rhombohedral Al6PtSi4Tb2 [R-3m, No. 166] by r2SCAN (remark: 4f levels left out) → energy above hull (E_hull) 0.0 meV atom⁻¹, total DOS at the Fermi energy 0.21 per eV per atom, γ_bare 6.5 mJ/(mol K²), ρ_calc 5.16 g/cc, formation energy per atom including spin-orbit coupling -0.580 eV atom⁻¹
monoclinic C3Cr4Ge3Mo2 [C2/c, No. 15] by r2SCAN → energy above hull (E_hull) 41 meV atom⁻¹, atomization energy per atom 5.02 eV atom⁻¹, total DOS at the Fermi energy 0.56 per eV per atom, γ_bare 15.8 mJ/(mol K²), ρ_calc 7.29 g/cc
Ca2AgIn5 [I4/mmm] by r2SCAN → energy above hull (E_hull) 103 meV atom⁻¹, atomization energy per atom 2.74 eV atom⁻¹, total DOS at the Fermi energy 0.46 per eV per atom, γ_bare 8.64 mJ/(mol K²), ρ_calc 6.40 g/cc
SrAuZn [P-6m2] by r2SCAN → energy above hull (E_hull) 0.0 meV atom⁻¹, atomization energy per atom 2.85 eV atom⁻¹, total DOS at the Fermi energy 0.51 per eV per atom, γ_bare 3.60 mJ/(mol K²), ρ_calc 7.72 g/cc, formation energy per atom including spin-orbit coupling -0.627 eV atom⁻¹
Sr2CaLaS4 [P2/m] by r2SCAN+rVV10 → energy above hull (E_hull) 47 meV atom⁻¹, atomization energy per atom 5.26 eV atom⁻¹, total DOS at the Fermi energy 0.25 per eV per atom, γ_bare 4.64 mJ/(mol K²), ρ_calc 3.93 g/cc
monoclinic As4Hf3Ni2Pd2 [Pm, No. 6] by r2SCAN → energy above hull (E_hull) 14 meV atom⁻¹, atomization energy per atom 5.18 eV atom⁻¹, total DOS at the Fermi energy 0.10 per eV per atom, γ_bare 2.5 mJ/(mol K²), ρ_calc 10.45 g/cc, formation energy per atom including spin-orbit coupling -0.811 eV atom⁻¹
monoclinic Hf2P4ScZr [P2/m, No. 10] by r2SCAN → energy above hull (E_hull) 31 meV atom⁻¹, atomization energy per atom 6.01 eV atom⁻¹, total DOS at the Fermi energy 0.38 per eV per atom, γ_bare 7.12 mJ/(mol K²), ρ_calc 7.04 g/cc, formation energy per atom including spin-orbit coupling -1.508 eV atom⁻¹
NaCl-type lanthanum monoantimonide (LaSb) by r2SCAN+rVV10 → energy above hull (E_hull) 0.0 meV atom⁻¹, atomization energy per atom 5.03 eV atom⁻¹, total DOS at the Fermi energy 0.07 per eV per atom, γ_bare 0.34 mJ/(mol K²), ρ_calc 6.21 g/cc, formation energy per atom including spin-orbit coupling -1.525 eV atom⁻¹; vs measured: cohesive energy 913 kJ/mol (heats of formation), Sommerfeld coefficient 0.8 mJ/(mol K²) (NaCl type), formation enthalpy -261.1 kJ/mol (300 K, direct-reaction isoperibol calorimetry)
tetragonal NSn2Ti4 [I4/mmm, No. 139] by r2SCAN → energy above hull (E_hull) 58 meV atom⁻¹, atomization energy per atom 5.11 eV atom⁻¹, total DOS at the Fermi energy 0.74 per eV per atom, γ_bare 12.11 mJ/(mol K²), ρ_calc 6.19 g/cc, formation energy per atom including spin-orbit coupling -0.816 eV atom⁻¹
tetragonal AgAu4Ca3 [P4/mmm, No. 123] by r2SCAN → energy above hull (E_hull) 67 meV atom⁻¹, atomization energy per atom 3.51 eV atom⁻¹, total DOS at the Fermi energy 0.38 per eV per atom, γ_bare 7.12 mJ/(mol K²), ρ_calc 9.63 g/cc, formation energy per atom including spin-orbit coupling -0.645 eV atom⁻¹
Mn2AlSi [P4/mmm] by PBEsol+DMFT → electronic specific-heat coefficient γ 28.092 mJ/(mol K²)
cubic Co4NbPt [F-43m, No. 216], under biaxial strain of -1.5% in the (001) plane by PBEsol+DMFT → electronic specific-heat coefficient γ 64.26 mJ/(mol K²)
cubic Co2HfZn [Fm-3m, No. 225] by r2SCAN → energy above hull (E_hull) 0.0 meV atom⁻¹, atomization energy per atom 4.57 eV atom⁻¹, total DOS at the Fermi energy 0.43 per eV per atom, γ_bare 4.00 mJ/(mol K²), ρ_calc 11.07 g/cc, formation energy per atom including spin-orbit coupling -0.256 eV atom⁻¹
CrNi5Pd2 [I4/mmm] by r2SCAN → energy above hull (E_hull) 114 meV atom⁻¹, atomization energy per atom 4.32 eV atom⁻¹, total DOS at the Fermi energy 1.02 per eV per atom, γ_bare 19.20 mJ/(mol K²), ρ_calc 9.69 g/cc
orthorhombic BCFe2 [Amm2, No. 38] by PBEsol+DMFT → electronic specific-heat coefficient γ 45.80 mJ/(mol K²)
tetragonal BiCa2MgN [P4/mmm, No. 123] by r2SCAN → isochoric heat capacity CV at T = 50 K 30.5 J/(mol K), isochoric heat capacity CV at T = 100 K 67.0 J/(mol K), isochoric heat capacity CV at T = 200 K 101.0 J/(mol K), isochoric heat capacity CV at T = 298 K 112.5 J/(mol K), isochoric heat capacity CV at T = 600 K 121.5 J/(mol K), isochoric heat capacity CV at T = 1000 K 123.5 J/(mol K)
hexagonal CaPPt [P-6m2, No. 187] by r2SCAN → energy above hull (E_hull) 26 meV atom⁻¹, atomization energy per atom 4.98 eV atom⁻¹, total DOS at the Fermi energy 0.39 per eV per atom, γ_bare 2.79 mJ/(mol K²), ρ_calc 7.40 g/cc, formation energy per atom including spin-orbit coupling -1.244 eV atom⁻¹
monoclinic CrO4Re [C2/m, No. 12] by r2SCAN+U → S_vib at 50 K 3.0 J/(mol K), S_vib at 100 K 16.2 J/(mol K), S_vib at 200 K 53.4 J/(mol K), S_vib at 298 K 90.0 J/(mol K), S_vib at 600 K 176.4 J/(mol K), S_vib at 1000 K 248.4 J/(mol K)
monoclinic P4Ru3Y [P21/m, No. 11] by PET-OMat, harmonic, on a structure that the potential relaxed and DFT didn't → upper-to-lower edge frequency ratio of the lowest phonon band gap (machine-learning potential, 1 if no gap) 1, zero-point vibrational energy (ZPVE) from a machine-learning interatomic potential 46.1 meV atom⁻¹, vibrational entropy at 298 K by a learned potential 197.6 J/(mol K)
cubic CdNi4Th [F-43m, No. 216] by r2SCAN → energy above hull (E_hull) 6 meV atom⁻¹, atomization energy per atom 4.59 eV atom⁻¹, total DOS at the Fermi energy 0.40 per eV per atom, γ_bare 5.70 mJ/(mol K²), ρ_calc 10.79 g/cc, formation energy per atom including spin-orbit coupling -0.332 eV atom⁻¹
monoclinic AlMg3Pd6 [P21/m, No. 11] by r2SCAN → energy above hull (E_hull) 58 meV atom⁻¹, atomization energy per atom 4.03 eV atom⁻¹, total DOS at the Fermi energy 0.30 per eV per atom, γ_bare 7.2 mJ/(mol K²), ρ_calc 8.08 g/cc
tetragonal AlNiRh14 [P4/mmm, No. 123] by r2SCAN → energy above hull (E_hull) 36 meV atom⁻¹, atomization energy per atom 5.39 eV atom⁻¹, total DOS at the Fermi energy 1.11 per eV per atom, γ_bare 41.9 mJ/(mol K²), ρ_calc 11.68 g/cc
monoclinic In2Pt2Sr [C2/m, No. 12] by r2SCAN → energy above hull (E_hull) 31 meV atom⁻¹, atomization energy per atom 4.37 eV atom⁻¹, total DOS at the Fermi energy 0.36 per eV per atom, γ_bare 4.30 mJ/(mol K²), ρ_calc 9.83 g/cc, formation energy per atom including spin-orbit coupling -0.750 eV atom⁻¹
monoclinic CuMnNi3 [C2, No. 5] by r2SCAN → energy above hull (E_hull) 119 meV atom⁻¹, atomization energy per atom 4.26 eV atom⁻¹, total DOS at the Fermi energy 0.81 per eV per atom, γ_bare 9.55 mJ/(mol K²), ρ_calc 8.62 g/cc